compound, symmetry, case, theory, result, observed
LaMnSiN, P4/nmm, uniaxial strain ε = -1.2% along [001], PBEsol+DMFT, largest persistent d-electron local moment in the paramagnet 1.545 Bohr magnetons; highest instantaneous on-site magnetic moment of the d electrons 2.390 Bohr magnetons, -
Ag2MgInF7, Imma, -, HSE, calculated band-gap energy 3.4 eV, -
alpha-zirconium tungstate, -, -, r²SCAN, V/N 18 Å3/atom, volume 17.44 Å³/atom (diffraction)
ScGa7N8, Cm, "(001)-oriented surface, Ga2N2 termination above ScGaN2, from the bulk band edges", r²SCAN, E_vac − E_VBM 6.4 eV, -